r2SCAN+rVV10 predicts that vacancy-ordered double perovskite Rb$_{2}$SnBr$_{6}$ in Fm$\bar{3}$m has a shear modulus of 9.0 GPa, a Young's modulus E of 22.9 GPa, a Poisson's ratio of 0.28, a crystallographic density D$_{x}$ of 4.30 g/cc, a B of 17.0 GPa and a universal anisotropy of 0.69. As measured, Rb2SnBr6 (Fm-3m) has a bulk modulus of 13.3 GPa (Brillouin scattering / ultrasonics).